First-principles data

- LaRu₂GeAs (I4mm, #107): DFT-r2SCAN magnetic moment 0.0 Bohr magnetons per atom
- Sc3Rh5In2 (R-3m): DFT-r2SCAN magnetic moment 0.0 Bohr magnetons per atom
- Sc₂H₃ (Pn3̄m, #224): DFT-PBEsol magnetic moment 0.0 Bohr magnetons per atom
- RaGaGeH (P3m1, #156): DFT-r2SCAN magnetic moment 0.0 Bohr magnetons per atom
- MnCoRuGe (F-43m): DFT-r2SCAN (remark: the magnetic order is undecided) magnetic moment 0.0 Bohr magnetons per atom; vs experiment: MnCoRuGe (alloy, Fm-3m): saturation moment per atom = 1.025 μB (5 K, VSM magnetisation isotherm up to 40 kOe)
- AlSeCl7 (R3m): r²SCAN+rVV10 magnetic moment 0.0 Bohr magnetons per atom
- KNbWO₆ (Cm, #8): DFT-r2SCAN magnetic moment 0.0 Bohr magnetons per atom
- AuICl₂ (C2/m, #12): rev-vdW-DF2 magnetic moment 0.0 Bohr magnetons per atom
- GeSiO₄ (C2, #5): DFT-HSE06 magnetic moment 0.0 Bohr magnetons per atom
- Sr₂Tl₃In₃ (P6̄m2, #187): DFT-r2SCAN magnetic moment 0.0 Bohr magnetons per atom
- NaSn₄(PO₄)₃ (R3c, #161): r²SCAN+rVV10 magnetic moment 0.0 Bohr magnetons per atom
- Sm₄Tl₃Si₂ (Cmmm, #65): DFT-r2SCAN (remark: 4f moments left out) magnetic moment 0.0 Bohr magnetons per atom
- BaAg₂CuTe₃ (Pm, #6): DFT-r2SCAN magnetic moment 0.0 Bohr magnetons per atom
- elpasolite Rb₂NaYF₆: DFT-HSE06 magnetic moment 0.0 Bohr magnetons per atom
- LiBe₂GaS₄ (I4̄, #82): DFT-r2SCAN magnetic moment 0.0 Bohr magnetons per atom
- MnSiP (Cmce, #64): DFT-r2SCAN magnetic moment 0.0 Bohr magnetons per atom
- Ba₂SrSc₂O₆ (I4/mmm, #139): DFT-r2SCAN magnetic moment 0.0 Bohr magnetons per atom
- Y₂MgSbPo₂ (P3̄m1, #164): r²SCAN+rVV10 magnetic moment 0.0 Bohr magnetons per atom
- K₃TiCl₃F₃ (Cmm2, #35): r²SCAN+U magnetic moment 0.0 Bohr magnetons per atom
- tetraarsenic tetrasulfide (C2/c, #15): r²SCAN+D4 magnetic moment 0.0 Bohr magnetons per atom
- SrAlSiN₃ (Cc, #9): DFT-PBE magnetic moment 0.0 Bohr magnetons per atom
- lithium hexafluorosilicate (P3̄m1, #164): DFT-r2SCAN magnetic moment 0.0 Bohr magnetons per atom
- HeHg₃ (P6₃/mmc, #194): HSE06+D3 magnetic moment 0.0 Bohr magnetons per atom
- SrMgPd₃Ge (P6̄m2, #187): DFT-r2SCAN magnetic moment 0.0 Bohr magnetons per atom
- SmAsTe (Pnma): DFT-r2SCAN (remark: 4f moments left out) magnetic moment 0.0 Bohr magnetons per atom
- KLiPb₂Te₃ (R3m, #160): DFT-r2SCAN magnetic moment 0.0 Bohr magnetons per atom
- Rb4Pb3Sn (P-43n): r²SCAN+rVV10 magnetic moment 0.0 Bohr magnetons per atom
- MoGeSi (I4/mmm, #139): DFT-r2SCAN magnetic moment 0.0 Bohr magnetons per atom
- GaGeCl3 (R-3): optB86b-vdW magnetic moment 0.0 Bohr magnetons per atom
- TlBiO₂ (C2/c, #15): r²SCAN+rVV10 magnetic moment 0.0 Bohr magnetons per atom
- CeRuSn (C2/m): DFT-r2SCAN magnetic moment 0.0 Bohr magnetons per atom; vs experiment: saturation moment per atom = 0.2367 μB (monoclinic CeCoAl-type 3c superstructure, single crystal, along c, 1.8 K, vibrating sample magnetometry)
- Tl₄TiTe₄ (P2₁/c, #14): r²SCAN+rVV10 magnetic moment 0.0 Bohr magnetons per atom